Crystal & Symmetry & Case & lab value & Functional & Remark & Result \\
\hline
YMgAg & P-62m & - & volume = 23.37 Å³/atom (diffraction) & DFT-r2SCAN & - & volume 23.5 Å³ per atom \\
Cs$_{2}$WO$_{4}$ (cesium tungstate) & Pnma & treated as non-magnetic & - & r²SCAN+U & - & volume 23.6 Å³ per atom \\
HgVO$_{3}$ & P-1 & - & - & DFT-HSE06 & - & calculated band gap 3.00 eV \\
RbPbCl$_{3}$ (rubidium lead trichloride) & Cmcm & - & - & r²SCAN+rVV10 & - & volume 30.6 Å³ per atom \\
wurtzite beryllia & - & uniaxial [0001] strain of +3%, laterally clamped & unstrained BeO (P63mc): band gap = 10.4 eV & DFT-PBEsol & - & calculated band gap 7.09 eV \\
BiCdO$_{2}$Cl & P2$_{1}$/m & - & - & DFT-HSE06 & - & calculated least direct gap 4.29 eV \\
KTlCl$_{2}$ & Fm-3m & - & - & DFT-r2SCAN & - & electronic permittivity by r2SCAN 3.62 \\
ZrSnSe$_{4}$ & P2/m & nanosheet, 2 layers thick & - & DFT (LDA) & - & cleavage energy 0.32 J/m² \\
Ag2CuAl & I-4m2 & - & - & EAM (force field) & - & bulk modulus 123 GPa \\
YbHg$_{3}$ & P6$_{3}$/mmc & - & - & DFT-r2SCAN & - & formation energy -0.44 eV per atom \\
Cu$_{2}$PdBr$_{4}$ & P4/mcc & - & - & r²SCAN+rVV10 & - & density 5.48 g/cm³; energy above competing phases 49 meV/atom; cohesive energy 3.00 eV/atom \\
HfZr$_{4}$O$_{10}$ & I4/m & ε$_{biax}$ = -1.5% in the (001) plane & - & HSE06@PBE & - & calculated band gap 5.31 eV \\
InBr$_{3}$ (indium(III) bromide) & C2/m & nanosheet, 2 layers thick & - & PET-OMat-S+D3(BJ) (machine-learned potential) & - & cleavage energy 0.19 J/m² \\
monoclinic NaSbS2 & C2/c & - & - & DFT-PBE & - & formation energy -0.69 eV per atom \\
perovskite cesium calcium fluoride & - & - & - & DFT-PBEsol & - & electron effective mass 0.44 electron masses \\
AlIn$_{3}$P$_{4}$ & P-43m & - & - & DFT-PBEsol & - & density 4.290 g/cm³; mean distance to the nearest neighbour 2.443 Å; lattice constant a 5.766 Å; mean distance from In to its 4 nearest neighbours 2.536 Å; mean distance from Al to its 4 nearest neighbours 2.387 Å \\
LiClO$_{2}$ (lithium chlorite) & P4$_{2}$/ncm & - & - & r²SCAN+rVV10 & - & formation energy -0.85 eV per atom \\
NaCaP & Pnma & - & - & r²SCAN+rVV10 & - & magnetic moment 0.00 μB per atom \\
NaNCO & R3m & at 2.5 GPa & - & DFT-r2SCAN & - & electron effective mass 0.61 electron masses \\
ZnMn$_{3}$Te$_{4}$ & I-42m & - & - & r²SCAN+rVV10 & - & density 5.09 g/cm³; cohesive energy 3.29 eV/atom \\
MgSc2S4 & Fd-3m & - & - & DFT-PBEsol & - & static dielectric constant 15.6 \\
Na$_{4}$HgBi$_{2}$ & R-3m & - & - & DFT-PBE & - & magnetic moment 0.00 μB per atom \\
Ni$_{3}$Sn$_{4}$ & C2/m & (001) face, film 14.9 angstroms in thickness & - & DFT (LDA) & - & surface energy 1.16 J/m² \\
TiO2 & P42/nmc & - & TiO2 (anatase, I41/amd): band gap = 3.2 eV (bulk) & GW (G0W0@LDA) & - & calculated band gap 3.91 eV \\
beta-LiPb & Pm-3m & - & - & PBEsol, Reuss's bound at 300 K & - & Reuss bulk modulus at 300 K by PBEsol 32.3 GPa \\
RhReAs$_{2}$Te$_{2}$ & Pc & - & - & r²SCAN+rVV10 & - & density 9.49 g/cm³; energy above competing phases 19 meV/atom; cohesive energy 4.51 eV/atom \\
Mg$_{3}$CdAg$_{4}$ & Im-3m & - & - & DFT-PBE & - & density of states within about 0.4 eV of the Fermi level 0.278 states/eV per atom; energy of mixing from MgAg and CdAg in the Pm-3m structure -3.713 meV/atom \\
Al$_{2}$PAs & R-3m & - & - & DFT-PBEsol & without LO-TO splitting & highest zone-center phonon 324 cm⁻¹ \\
Al2CO & Pmc21 & - & Al2CO (wurtzite type, P63mc): density = 3.09 g/cm³ (X-ray density, x-ray diffraction) & DFT-r2SCAN & - & density 3.07 g/cm³; energy above competing phases 74 meV/atom; cohesive energy 5.84 eV/atom \\
Mg3Zn5S8 & Pm & +1% biaxial strain in the (100) plane & - & HSE06@PBE & - & calculated band gap 3.44 eV \\
CsCl-type LiMg & - & - & - & PET-OMAD-S (machine-learned potential) & - & volume 19.8 Å³ per atom \\
AlB2-type VB2 & P6/mmm & - & volume = 7.93 Å³/atom (295 K, diffraction) & DFT-PBEsol & - & volume 7.7 Å³ per atom \\